Computed values

Formula & Space group & System & observed & Method & Remark & Result \\
\hline
Na2CdSTe & P3m1, no. 156 & (11-20) slab, slab thickness = 4.6 Å & - & N12-SX & - & surface ionization potential 4.75 eV \\
Ba3BiAs4 & Immm, no. 71 & +2.25% uniaxial deformation along [001], cell otherwise fixed & - & optB88-vdW & - & energy difference ΔE with respect to the unstrained lattice 3.376 meV per atom; uniaxial stress (tension positive) 1.365 GPa \\
La3TlC & Pm-3m, no. 221 & (110) slab, outermost layer a half-occupied layer of La, subsurface LaTlC & - & r2SCAN & - & displacement of surface lanthanum atoms away from the middle of the slab -0.51 Å \\
Eu2SI2 & R-3m, no. 166 & - & - & r²SCAN+rVV10 & - & energy separation between the spin-up and spin-down valence band maxima 2.52 eV; conduction band edge splitting ΔE_c between spin channels 0.54 eV \\
Zn2GaO2N & Cmc21, no. 36 & Ga vacancy & - & HSE06 & - & (+3/+1) CTL below the CBM 1.52 eV; (+1/-1) CTL above the VBM 2.03 eV; (+1/-1) CTL below the CBM 0.61 eV \\
CuBe2GaS4 & I-42m & - & - & r2SCAN & - & effective hole mass parallel to the ab plane 0.93 m₀; m_h* along c 1.1 m₀ \\
MgSnN2 & Pna21 & - & MgSnN2 (alloy, Fm-3m): band gap 2.3 eV & HSE06 & - & calculated minimum vertical gap between the valence and conduction bands 2.32 eV; calculated band gap with SOC 2.32 eV; D_calc 5.13 g/cm3; signed distance to the hull of all other phases (positive above) -35 meV per atom \\
AgAuO2 & P21/c & electrons & - & HSE06+SOC & - & Seebeck coefficient S at T = 300 K and doping concentration 1e+18 cm⁻³ -555 μV/K; Seebeck coefficient S at T = 300 K and doping concentration 1e+19 cm⁻³ -358 μV/K; Seebeck coefficient S at T = 300 K and doping concentration 1e+20 cm⁻³ -171 μV/K; Seebeck coefficient S at T = 300 K and doping concentration 1e+21 cm⁻³ -44 μV/K \\
GdCo2B2 & I4/mmm, no. 139 & - & - & r2SCAN & - & V_zz(Gd) -20.5 ×10²¹ V/m²; gadolinium electric field gradient (EFG) asymmetry parameter 0.00; size of the Gd NMR quadrupolar coupling C_Q 630 MHz; highest Gd NQR frequency 315 MHz; V_zz(Co) 1.57 ×10²¹ V/m²; cobalt electric field gradient (EFG) asymmetry parameter 0.00 \\
SrLaPt2 & Amm2, no. 38 & - & - & r2SCAN & - & Re ε_r at 633 nm wavelength 6.9; ε_2 at 633 nm 15 \\
KTlCl4 & I41/a, no. 88 & - & - & r²SCAN+rVV10 & - & K 3p PDOS per atom integrated over occupied states 6.0; occupied K 3p band centre relative to the VBM -10.86 eV; Tl 6s PDOS per atom integrated over occupied states 1.0; occupied Tl 6s band centre relative to the VBM -5.63 eV; Tl 6p PDOS per atom integrated over occupied states 1.3; Cl 3p PDOS per atom integrated over occupied states 5.5 \\
MgIn2Te4 & I-4, no. 82 & holes & - & r²SCAN+SOC & - & Seebeck coefficient S at T = 600 K and doping concentration 1e+18 cm⁻³ 601 μV/K; Seebeck coefficient S at T = 600 K and doping concentration 1e+19 cm⁻³ 403 μV/K; Seebeck coefficient S at T = 600 K and doping concentration 1e+20 cm⁻³ 215 μV/K; Seebeck coefficient S at T = 600 K and doping concentration 1e+21 cm⁻³ 77 μV/K \\
Nd2MoTe4O14 & P-1 & - & volume 15.83 Å³/atom (293 K, diffraction) & r2SCAN & - & volume 16.1 Å³/atom \\
NbPt6Sn & P4/mmm, no. 123 & - & - & r2SCAN & - & absorptive part of the interband relative permittivity at 0.5 eV 36; absorptive part of the interband relative permittivity at 0.75 eV 31; absorptive part of the interband relative permittivity at 1 eV 37; absorptive part of the interband relative permittivity at 1.25 eV 33; absorptive part of the interband relative permittivity at 1.5 eV 35; absorptive part of the interband relative permittivity at 2 eV 31 \\
K4HF3 & Pm-3m, no. 221 & - & - & r2SCAN & - & heat of formation -2.26 eV/atom \\
ordered PtTe0.5Se0.5 & R3m, no. 160 & - & - & r²SCAN+rVV10 & - & calculated monolayer energy gap 0.00 eV \\
double perovskite Sr2DyNbO6 & - & Ti on the Nb site & - & r²SCAN with HSE06 band edges & further charges may be stable & ZPL (e⁻ capture at q = 0) 3.65 eV; Franck–Condon relaxation energy on electron trapping by the 0 charge state 1.21 eV; avg. phonon energy (e⁻ capture at q = 0) 54 meV; Huang–Rhys factor S (lower bound, electron capture, q = 0) 22.3; classical barrier for nonradiative electron capture in the 0 charge state 1.23 eV; luminescence band maximum for radiative capture of an electron by the defect with charge 0 2.44 eV \\
Ca3C3Te & P-6m2, no. 187 & - & - & r2SCAN & - & minimum C–C interatomic distance 1.33 Å; Ca–C nearest-neighbor distance 2.40 Å; Ca–Te nearest-neighbor distance 3.11 Å \\
KAlH4P4O14 & P-1, no. 2 & T = 300 K & - & r²SCAN+rVV10 & - & phonon frequency below which 50% of the heat is carried 60 1/cm \\
double perovskite Ba2YReO6 & - & - & - & r2SCAN & the magnetic order is undecided & magnetic moment 0.20 μB per atom \\
NaCdPSe4 & I-4 & - & - & DSH & - & calculated E_g (direct) 4.013 eV \\
LaIrGa4 & Cmcm, no. 63 & - & - & r2SCAN & - & absorptive part of the interband relative permittivity at 3 eV 13; absorptive part of the interband relative permittivity at 5 eV 8.2 \\
KNa2BiO4 & I-42m, no. 121 & - & - & LAK & - & volume 16.8 Å³/atom \\
Fe3Co2Ir3 & P4mm, no. 99 & - & - & r2SCAN & - & heat of formation -0.10 eV/atom \\
KSrBe2(BO3)2F & P63/m, no. 176 & T = 300 K & - & r2SCAN & - & median mean free path of heat-carrying phonons 2.8 nm; median speed of heat-carrying phonons 2.9 km s⁻¹; median lifetime of heat-carrying phonons 1.1 ps \\
Ba3CaMo2O9 & C2, no. 5 & T = 600 K & - & r²SCAN+U & - & a-axis lattice thermal conductivity of a single 100 nm grain 1.4 W/(m·K); single-grain lattice thermal conductivity κ_l (b axis, 100 nm grain) 1.6 W/(m·K); lattice thermal conductivity along the c axis within a single 100 nm grain 1.4 W/(m·K) \\
ordered In0.5Al0.5Te & Cm, no. 8 & - & - & evGW0@r²SCAN & - & calculated E_g (direct) 1.064 eV \\
Sr3LaCo2O8 & Cm, no. 8 & - & - & r²SCAN+U & - & conduction-band effective mass 4.30 m₀ \\
Zr2WIn & P4/mmm, no. 123 & - & - & r2SCAN & - & Fermi-level DOS projected onto Zr 4d orbitals (per eV per Zr atom) 0.50; Fermi-level DOS projected onto W 5d orbitals (per eV per W atom) 0.63; Fermi-level DOS projected onto In 5s orbitals (per eV per In atom) 0.008; Fermi-level DOS projected onto In 5p orbitals (per eV per In atom) 0.31 \\
La5W2O12 & C2/m, no. 12 & - & - & r2SCAN & - & D_calc 7.14 g/cm3; signed distance to the hull of all other phases (positive above) 19 meV per atom; cohesive energy of the solid 6.95 eV/atom \\
Ti2NbTc & Fm-3m, no. 225 & (331) slab & - & r2SCAN & - & surface energy 2.21 J m-2 \\
MgHg2Te3 & Cmc21, no. 36 & - & - & r²SCAN+SOC & The undoped crystal's own electrons and holes change the coefficient by 10 μV/K or more up to 10¹⁸ per cm³ at 600 K and up to 10¹⁹ at 900 K, and the second set's often at heavier doping and lower temperature too. Those values, of which some even have their sign reversed, hang on the gap, and on giving electrons and holes the same relaxation time. r2SCAN usually makes a gap too narrow. HSE06 gives these bands a gap of 0.83 eV & intrinsic conductivity normalised by the relaxation time τ at 300 K 3.2e-05 ×10¹⁸ per Ω m s; intrinsic conductivity normalised by the relaxation time τ at 600 K 0.016 ×10¹⁸ per Ω m s; intrinsic conductivity normalised by the relaxation time τ at 900 K 0.16 ×10¹⁸ per Ω m s \\